Crystal; Symmetry; Case; Functional; Remark; Atomic volume [Å3/atom]; measured
trigonal Hg₂Mg₄S₃Se₃; P3m1; -; r²SCAN; -; 25.5; -
C15H17N3O3S; P-1; -; r2SCAN+rVV10; -; 9.1; -
antiperovskite Mg₃NBi; -; under 10 GPa; GAM; -; 16.0; -
orthorhombic BeCd₂S₃; Cmc2₁; -; PET-OMAD-S+D3(BJ) (machine-learned potential); -; 19.9; -
trigonal Ca₂VO₃; P3̄m1; -; r2SCAN+U; -; 12.3; -
orthorhombic PtGe₂ (platinum digermanide); Pnnm; -; GGA-PBEsol; -; 17.4; volume = 17.39 Å³/atom (diffraction)
tetragonal MgPt₂Al; I4/mmm; -; r2SCAN+SOC; -; 14.7; -
orthorhombic La₂InSn₃Al₄; Amm2; -; GGA-PBEsol; -; 24.2; -
GaAl2P3; Cc; -; r²SCAN; -; 20.5; -
Mg6NiRh5; Immm; -; r²SCAN; -; 14.6; -
orthorhombic Cr₃Au₅; Cmmm; -; GGA-PBEsol; not the ground state; 16.3; -
orthorhombic La₃Co₂Zn₃; Cmcm; -; r²SCAN; -; 22.0; -
tetragonal ordered Mg₀.₅Zn₀.₅S; I4̄2d; under 3 GPa; GGA-PBEsol; -; 20.0; -
cubic YPb₃; Pm3̄m; -; PET-MAD-S 1.6 (machine-learned potential); -; 28.8; volume = 28.05 Å³/atom (diffraction)
orthorhombic CsMgAuSe₂; Cmme; -; r2SCAN+SOC; -; 30.2; -
Y3Co2; Cmmm; -; r²SCAN; -; 23.5; Y3Co2 (Pnnm): volume = 22.86 Å³/atom (diffraction)
La2Al3Sn; Pmm2; -; HISS; -; 25.9; -
tetragonal PrRu₄B₄; P4₂/n; -; LDA; -; 12.2; -
rhombohedral Y₂InAlS₆; R3; -; TM; -; 22.0; -
Au2AgZn; P4mm; -; vdW-DF2; -; 19.4; -
hexagonal UCoGa; P6̄2m; -; r²SCAN; -; 16.6; -
SrLa2Co3O9; P1; -; r2SCAN+U; -; 11.4; -
Cr7Ge; P4/mmm; -; r²SCAN; -; 13.1; -
tetragonal Tl₄CdHgSi₂Se₈; P4̄2m; -; r²SCAN; -; 27.7; -